Calculated properties

compound; space group; theory; K0 [GPa]; measured
HfW2C3; P-3m1; GGA-PBEsol; 341; -
HRhTe2; Pmn21; HSE06+D3(BJ); 39; -
SrAuGa; P-6m2; r²SCAN; 54; -
AgHg2BS4; Pmn21; r²SCAN; 67; -
YCuAu4Ga2; R-3m; r²SCAN; 110; -
Fr3AtI2Br3Cl3; Cm; GGA-PBEsol; 11; -
V13Rh3; Pm-3m; r²SCAN; 224; -
Ta6S; P-1; r²SCAN; 206; -
Fe5Co3; Pmmm; r²SCAN; 200; -
CuAu3; Pm-3m; r²SCAN; 154; -
Ti3WAu2; P4/mmm; GGA-PBEsol; 169; -
CdAlSbSe; Pca21; r2SCAN+rVV10; 53; -
GeP (germanium phosphide); Fm-3m; r2SCAN+rVV10; 102; -
Co2NbIn; Fm-3m; r²SCAN; 182; -
V7Mn6Fe2; I4/mmm; r²SCAN; 102; -
Ca2Pd3AuAl4; P-4m2; r²SCAN; 92; -
Hf2ZrN4; C2/m; r²SCAN; 202; -
GaIn4AsSb4; R3m; PET-OMAD-S (machine-learned potential); 44; -
Fe3Ni4Al8; Pm-3m; r²SCAN; 143; -
Nb2V2W; Cmcm; r²SCAN; 181; -
Mg3In; R-3m; r²SCAN; 45; -
Sc2Te; C2/m; GGA-PBEsol; 48; -
NdN (neodymium mononitride); P63mc; r²SCAN; 112; NdN (Fm-3m): bulk modulus = 146 GPa (high-pressure powder X-ray diffraction)
NiAlIO6; P42nm; r²SCAN; 201; -